DFT results

ordered Ga0.4Sc0.6N (space group #139), on the lattice of Ga2Al3N5 by SCAN => theoretical band gap 0.33 eV
Hf2Y2O5Se2 (space group #139), Se monovacancy (V(Se)), in the growth that favours it most by r2SCAN with HSE06 band edges (remark: further charges may be stable) => formation energy with Fermi level in mid gap 1.15 eV
GaLa2N3 (space group #15), N interstitial (N(i)) by r2SCAN with HSE06 band edges (remark: further charges may be stable) => transition level above valence band (+3/+1) 0.97 eV, transition level below conduction band (+3/+1) 1.66 eV, transition level above valence band (+1/-1) 1.06 eV, transition level below conduction band (+1/-1) 1.57 eV, transition level above valence band (-1/-3) 2.41 eV, transition level below conduction band (-1/-3) 0.21 eV
cubic YH2 (111) on top of cubic SrF2 (111) by r2SCAN+rVV10 => shortest distance across 2.28 Å, interface dipole 1.07 eV
Sn2Pd (space group #225) by DFT-r2SCAN => density 8.373 g/cm³, mean distance to the nearest neighbour 2.808 Å, lattice constant a 6.485 Å, mean distance from the Pd site to its 8 nearest neighbours 2.808 Å
Sr4Pd5PtP6 (space group Immm) by DFT-r2SCAN => states at the Fermi level per eV per atom of its element (Sr 4d) 0.17, states at the Fermi level per eV per atom of its element (Pd 4d) 0.29, states at the Fermi level per eV per atom of its element (Pt 5d) 0.66, states at the Fermi level per eV per atom of its element (P 3p) 0.29
GaAu2Na6 (space group #166) by DFT-r2SCAN => width of hyperbolic range 0.00 eV, mean interband ε2 from 800 to 2500 nm 28
non-crystalline C69H31 (mass density 1.988 g cm⁻³) by r2SCAN+rVV10 (remark: a learned potential made the glass) => Cahill-Pohl minimum thermal conductivity at 300 K 1.9 W/(m K), Cahill-Pohl minimum thermal conductivity at high temperature 3.3 W/(m K), longitudinal speed of sound 10.3 km/s, transverse speed of sound 5.71 km/s
YRhCu (space group P-6m2) by DFT-r2SCAN => states at the Fermi level per eV per atom of its element (Y 4d) 0.35, states at the Fermi level per eV per atom of its element (Rh 4d) 0.62, states at the Fermi level per eV per atom of its element (Cu 3d) 0.19
C5H5AgO4 (space group #15) by r2SCAN+rVV10 => mean Bader basin volume (Ag) 19.9 Å³, mean Bader basin volume (H) 6.3 Å³, mean Bader basin volume (C) 6.9 Å³, mean Bader basin volume (O) 15.1 Å³
HgBeO2 (space group Immm) by r2SCAN+rVV10 => formation energy -1.53 eV per atom
GaLi4F7 (space group #216) by DFT-r2SCAN => volume 11.5 Å³ per atom
fcc Pt (111) on top of hexagonal Ho (0001) by r2SCAN+rVV10 => work of separation 5.46 J/m², shortest distance across 2.61 Å, contact potential 2.53 eV
MoO3 (space group R3c) by GW (G0W0 from r2SCAN) => theoretical band gap 3.95 eV [experimental value: MoO3 (orthorhombic alpha-MoO3, Pnma): band gap = 3.2 eV]
Ta2Rh2Pt (space group C2/m) by DFT-r2SCAN => interband ε2 (0.5 eV) 90, interband ε2 (0.75 eV) 68, interband ε2 (1 eV) 49, interband ε2 (1.25 eV) 34, interband ε2 (1.5 eV) 33, interband ε2 (2 eV) 28
Zr2Ni2GaBi (space group I-42d) by DFT-r2SCAN => distance to the next valence band 0.00 eV